Within r2SCAN+rVV10, Tl2CdU2Se6 (thallium cadmium uranium selenide) in C2/m, #12 is found to have an energy above hull of 41 meV/atom, a cohesive energy of 4.18 eV/atom, a states at Fermi level of 0.21 per eV per atom, an unenhanced Sommerfeld coefficient of 5.6 mJ/(mol K²), a density of 7.26 g/cm³ and a formation energy with spin-orbit coupling of -1.045 eV/atom.

Within r2SCAN, the Pd-Au-Ga compound Pd3Au2Ga8 in Cmmm, #65 is found to have an energy above hull of 56 meV/atom, a cohesive energy of 3.58 eV/atom, a states at Fermi level of 0.29 per eV per atom, an unenhanced Sommerfeld coefficient of 8.7 mJ/(mol K²), a density of 9.38 g/cm³ and a formation energy with spin-orbit coupling of -0.364 eV/atom.

Co0.9Zr0.1 amorphous alloy was studied in r2SCAN (remark: a learned potential made the glass), where its vibrational entropy at 300 K equals 3.72 k_B per atom and its zero-point energy equals 34.7 meV/atom.

Ca3NbO6 in P21/c was studied in r2SCAN, where its energy above hull equals 104 meV/atom, its cohesive energy equals 5.95 eV/atom, its states at Fermi level equals 0.29 per eV per atom, its unenhanced Sommerfeld coefficient equals 6.9 mJ/(mol K²) and its density equals 3.87 g/cm³.

Within r2SCAN, the Be-Ti compound Be5Ti in P6/mmm, #191 is found to have a lowest optical phonon at the zone centre (negative if imaginary) of 293.5 cm⁻¹, a mean linear thermal expansion coefficient at 300 K of 8.844 10⁻⁶/K, a thermal expansion coefficient across the c axis at 300 K of 8.529 10⁻⁶/K, a thermal expansion coefficient along the c axis at 300 K of 9.474 10⁻⁶/K, a mean Grüneisen parameter at 300 K of 1.196 and a heat capacity at constant pressure at 300 K of 98.88 J/(mol K).

Within r2SCAN+rVV10, Cu2MgSnTe4 in I-42m is found to have a vibrational entropy (50 K) of 59.2 J/(mol K), a vibrational entropy (100 K) of 140.0 J/(mol K), a vibrational entropy (200 K) of 256.0 J/(mol K), a vibrational entropy (298 K) of 331.2 J/(mol K), a vibrational entropy (600 K) of 468.0 J/(mol K) and a vibrational entropy (1000 K) of 568.8 J/(mol K).

Within r2SCAN, the La-Ir-In compound La8Ir2In in C2/m, #12 is found to have an energy above hull of 89 meV/atom, a cohesive energy of 4.82 eV/atom, a states at Fermi level of 0.98 per eV per atom, an unenhanced Sommerfeld coefficient of 25.3 mJ/(mol K²), a density of 7.54 g/cm³ and a formation energy with spin-orbit coupling of -0.438 eV/atom.

Within r2SCAN, ZrSnTe (zirconium tin telluride) in I4/mmm, #139 is found to have an energy above hull of 93 meV/atom, a cohesive energy of 4.43 eV/atom, a states at Fermi level of 0.48 per eV per atom, an unenhanced Sommerfeld coefficient of 3.39 mJ/(mol K²), a density of 7.59 g/cm³ and a formation energy with spin-orbit coupling of -0.685 eV/atom. In the lab, ZrSnTe (tetragonal, P4/nmm) shows a density of 7.826 g/cm³ (calculated from X-ray cell).

Ta2CTe2 in R-3m, #166 was studied in r2SCAN+rVV10, where its energy above hull equals 9 meV/atom, its cohesive energy equals 6.43 eV/atom, its states at Fermi level equals 0.21 per eV per atom, its unenhanced Sommerfeld coefficient equals 2.50 mJ/(mol K²), its density equals 10.38 g/cm³ and its formation energy with spin-orbit coupling equals -0.543 eV/atom.

CuGaO2 (copper gallium oxide) in C2/m, #12 was studied in PBEsol, where its mean linear thermal expansion coefficient at 300 K equals 6.575 10⁻⁶/K, its mean Grüneisen parameter at 300 K equals 1.053, its heat capacity at constant pressure at 300 K equals 78.24 J/(mol K) and its entropy at 298.15 K equals 84.72 J/(mol K). Measurements on CuGaO2 (R-3m) find a standard entropy of 83.3 J/(mol K) (298 K).

Within r2SCAN+rVV10, La4AlTe3 in P2/c is found to have an energy above hull of 37 meV/atom, a cohesive energy of 4.98 eV/atom, a states at Fermi level of 0.39 per eV per atom, an unenhanced Sommerfeld coefficient of 7.44 mJ/(mol K²), a density of 5.92 g/cm³ and a formation energy with spin-orbit coupling of -1.457 eV/atom.

Within PBEsol, the Ta-Rh-Al compound TaRh2Al in P4/mmm, #123 is found to have a lowest optical phonon at the zone centre (negative if imaginary) of 134.0 cm⁻¹, a mean linear thermal expansion coefficient at 300 K of 7.942 10⁻⁶/K, a mean Grüneisen parameter at 300 K of 2.088, a heat capacity at constant pressure at 300 K of 94.56 J/(mol K) and an entropy at 298.15 K of 122.36 J/(mol K).

θ-Al2O3 in C2/m was studied in r2SCAN, where its isochoric heat capacity (50 K) equals 2.5 J/(mol K), its isochoric heat capacity (100 K) equals 16.5 J/(mol K), its isochoric heat capacity (200 K) equals 53.5 J/(mol K), its isochoric heat capacity (298 K) equals 78.5 J/(mol K), its isochoric heat capacity (600 K) equals 109.5 J/(mol K) and its isochoric heat capacity (1000 K) equals 118.5 J/(mol K). As measured, Al2O3 (phase not stated) has a heat capacity of 78 J/(mol K) (listed as alumina).

the Pd-Cu-Ag compound Pd3Cu4Ag in I4/mmm, #139 was studied in r2SCAN, where its energy above hull equals 13 meV/atom, its cohesive energy equals 3.94 eV/atom, its states at Fermi level equals 0.23 per eV per atom, its unenhanced Sommerfeld coefficient equals 4.40 mJ/(mol K²) and its density equals 10.5 g/cm³.

the Ti-Ta-Al compound TiTaAl2 in Cmmm, #65 was studied in r2SCAN, where its lowest optical phonon at the zone centre (negative if imaginary) equals 130.4 cm⁻¹, its mean linear thermal expansion coefficient at 300 K equals 7.480 10⁻⁶/K, its mean Grüneisen parameter at 300 K equals 1.405, its heat capacity at constant pressure at 300 K equals 91.72 J/(mol K) and its entropy at 298.15 K equals 105.20 J/(mol K).

Within r2SCAN, harmonic, the Y-Ti-Ni compound YTiNi in P4/nmm, #129 is found to have a ratio of the lowest phonon gap's upper edge to its lower (1 if there is no gap) by r2SCAN of 1, a zero-point energy by r2SCAN of 30.6 meV per atom and a vibrational entropy at 298 K by r2SCAN of 100.5 J/(mol K).

Within r2SCAN+rVV10, amorphous Ta54Ti36Si10 oxide (remark: a learned potential made the glass) is found to have a vibrational entropy at 300 K of 2.21 k_B per atom and a zero-point energy of 76.1 meV/atom.

FeAsS in P21/c was studied in r2SCAN, where its lowest optical phonon at the zone centre (negative if imaginary) equals 148.4 cm⁻¹, its mean linear thermal expansion coefficient at 300 K equals 7.537 10⁻⁶/K, its mean Grüneisen parameter at 300 K equals 1.403, its heat capacity at constant pressure at 300 K equals 64.11 J/(mol K) and its entropy at 298.15 K equals 61.62 J/(mol K). Measurements on it find a linear thermal expansion coefficient of 10.3 10⁻⁶/K (300 to 673 K, in situ synchrotron X-ray diffraction), a heat capacity of 68.43 J/(mol K) (298.15 K, calorimetry from 5 K to above 600 K) and a standard entropy of 68.5 J/(mol K) (arsenopyrite, 298 K).

CaNi4Ge (calcium nickel germanide) in Cmmm, #65 was studied in r2SCAN, where its energy above hull equals 0.0 meV/atom, its cohesive energy equals 4.40 eV/atom, its states at Fermi level equals 0.56 per eV per atom, its unenhanced Sommerfeld coefficient equals 7.92 mJ/(mol K²) and its density equals 6.97 g/cm³.

Within r2SCAN, the Sr-Mg-Pd-Zn compound SrMgPd2Zn in I-4m2, #119 is found to have an energy above hull of 53 meV/atom, a cohesive energy of 3.21 eV/atom, a states at Fermi level of 0.33 per eV per atom, an unenhanced Sommerfeld coefficient of 3.95 mJ/(mol K²) and a density of 6.24 g/cm³.

The (10-11) surface of Co2Cu2Al in R-3m (6.6 Å film) was studied in PBEsol+DMFT, where its electronic heat capacity coefficient γ equals 41.045 mJ/(mol K²).

the Ti-Zn-Sn compound Ti4ZnSn in C2/m, #12 was studied in r2SCAN, where its energy above hull equals 62 meV/atom, its cohesive energy equals 4.17 eV/atom, its states at Fermi level equals 0.49 per eV per atom, its unenhanced Sommerfeld coefficient equals 6.96 mJ/(mol K²), its density equals 6.04 g/cm³ and its formation energy with spin-orbit coupling equals -0.255 eV/atom.

RbHg3F9 (rubidium mercury fluoride) in P6/mmm, #191 was studied in r2SCAN, where its energy above hull equals 62 meV/atom, its cohesive energy equals 2.37 eV/atom, its states at Fermi level equals 0.31 per eV per atom, its unenhanced Sommerfeld coefficient equals 9.4 mJ/(mol K²), its density equals 5.74 g/cm³ and its formation energy with spin-orbit coupling equals -1.598 eV/atom.

Within PBEsol+DMFT, the Ti-Pt-Pd compound Ti2PtPd in Cmmm, #65 is found to have an electronic heat capacity coefficient γ of 14.180 mJ/(mol K²).

the Ti-Co-Al compound Ti5Co6Al in Immm, #71 was studied in r2SCAN, where its energy above hull equals 9 meV/atom, its cohesive energy equals 5.08 eV/atom, its states at Fermi level equals 0.42 per eV per atom, its unenhanced Sommerfeld coefficient equals 12.0 mJ/(mol K²) and its density equals 6.58 g/cm³.

Ru7Co in Fm-3m was studied in PBEsol+DMFT, where its electronic heat capacity coefficient γ equals 24.936 mJ/(mol K²).

the Sr-Cu-Ga compound SrCu2Ga in P6_3/mmc, #194 was studied in r2SCAN, where its energy above hull equals 0.0 meV/atom, its cohesive energy equals 3.39 eV/atom, its states at Fermi level equals 0.39 per eV per atom, its unenhanced Sommerfeld coefficient equals 3.68 mJ/(mol K²) and its density equals 5.70 g/cm³.

Within r2SCAN, the Ti-Ir-Cu compound Ti2IrCu in P4/mmm, #123 is found to have an energy above hull of 29 meV/atom, a cohesive energy of 5.66 eV/atom, a states at Fermi level of 0.85 per eV per atom, an unenhanced Sommerfeld coefficient of 8.00 mJ/(mol K²), a density of 10 g/cm³ and a formation energy with spin-orbit coupling of -0.559 eV/atom.

A15 V3Si in Pm-3n, #223 was studied in PBEsol+DMFT, where its electronic heat capacity coefficient γ equals 25.024 mJ/(mol K²). Measurements on it find a Sommerfeld coefficient of 56 mJ/(mol K²) (A15, unirradiated, derived from upper critical field slope, Hc2 slope and resistivity).

Within r2SCAN+rVV10, Rb2Cu2Cl5 (rubidium copper chloride) in Ima2, #46 is found to have an energy above hull of 10 meV/atom, a cohesive energy of 3.29 eV/atom, a states at Fermi level of 0.33 per eV per atom, an unenhanced Sommerfeld coefficient of 7.11 mJ/(mol K²) and a density of 3.38 g/cm³.

the Ni-Zn-Ga compound Ni4ZnGa3 in P4/mmm, #123 was studied in r2SCAN, where its energy above hull equals 23 meV/atom, its cohesive energy equals 3.92 eV/atom, its states at Fermi level equals 0.47 per eV per atom, its unenhanced Sommerfeld coefficient equals 8.88 mJ/(mol K²) and its density equals 8.93 g/cm³.

the Sc-Co-Pd compound Sc5Co4Pd in P4/mmm, #123 was studied in PBEsol+DMFT, where its electronic heat capacity coefficient γ equals 16.35 mJ/(mol K²).